DFT results

MgZrIrTl in No. 216 by DFT (PBEsol) → formation energy -0.3 eV/atom
Sm2SiAt2 in No. 166 by r2SCAN+rVV10 → formation energy -1.2 eV/atom
Cr4N in No. 221 by RPA@PBEsol (remark: doubtful: it includes the strain energy of another functional's geometry) → formation energy -0.1 eV/atom
Pd2AsSe3 in No. 12 by DFT (r2SCAN) → formation energy -0.3 eV/atom
Na2HoPuTe4 in No. 10 by r2SCAN+rVV10 → formation energy -1.5 eV/atom
UCTe in No. 129 by DFT (r2SCAN) → formation energy -0.5 eV/atom
LaScN2 in P3m1 by DFT (r2SCAN) → formation energy -1.7 eV/atom
ScGaO3 in No. 194 by DFT (r2SCAN) → formation energy -3.0 eV/atom
Ba3TiS5 in I4/mcm by r2SCAN+rVV10 → formation energy -2.2 eV/atom
Fe3AlGe2 in No. 191 by DFT (PBEsol) → formation energy -0.2 eV/atom
M-YTaO4 by SCAN (remark: doubtful: it includes the strain energy of another functional's geometry) → formation energy -3.6 eV/atom; vs observed: formation enthalpy -2067 kJ/mol (powder, 298 K, oxide melt solution calorimetry)
NaInOS in No. 26 by DFT (r2SCAN) → formation energy -1.4 eV/atom
Pd9PtIn2 in No. 123 by DFT (r2SCAN) → formation energy -0.3 eV/atom
CuFeS2 in I-42d by HSE06+D3 (remark: D3 may have made this false) → formation energy -0.6 eV/atom; vs observed: formation enthalpy -194.9 kJ/mol (chalcopyrite, 298 K)
Fe4Al3 in I4/mmm by DFT (LDA) (remark: doubtful: it includes the strain energy of another functional's geometry) → formation energy -0.2 eV/atom
LuVGe in I4/mmm by DFT (PBEsol) → formation energy -0.6 eV/atom
RuWO6 in P2 by r2SCAN+rVV10 → formation energy -1.6 eV/atom
Nb6RuIr in No. 200 by hybrid DFT (HSE06) (remark: doubtful: it includes the strain energy of another functional's geometry) → formation energy -0.5 eV/atom
Cs3RbK2Sb2 in No. 156 by DFT (r2SCAN) → formation energy -0.6 eV/atom
Cs2Np2O7 in No. 12 by DFT (r2SCAN) → formation energy -2.8 eV/atom
SrYCoO4 in No. 107 by r2SCAN+U → formation energy -2.7 eV/atom
Pb4Zr3TiO12 in No. 107 by r2SCAN+rVV10 → formation energy -2.7 eV/atom
MgHfZn2 in R3m by DFT (r2SCAN) → formation energy -0.1 eV/atom
K2TiWN4 in I-4 by MACE-MPA-0 (machine-learned potential) → formation energy -0.9 eV/atom
HfNb2 in No. 65 by PET-MAD-S 1.6 (machine-learned potential) → formation energy 0.1 eV/atom
Na3WF8 in No. 15 by r2SCAN+U → formation energy -3.0 eV/atom
YTi0.125V0.875O3 in No. 62, disordered solid solution by r2SCAN+U → formation energy -3.3 eV/atom
Mn2PtAl in Cmcm by DFT (r2SCAN) → formation energy -0.7 eV/atom
MgTi5Pt6 in No. 71 by DFT (r2SCAN) → formation energy -1.0 eV/atom
Cs2Ti2O5 in C2/m by DFT (r2SCAN) → formation energy -2.9 eV/atom
C12H16F6N2O4V2 in No. 2 by r2SCAN+rVV10 → formation energy -0.9 eV/atom
CaLa2Ga2 in P4/mbm by DFT (r2SCAN) → formation energy -0.5 eV/atom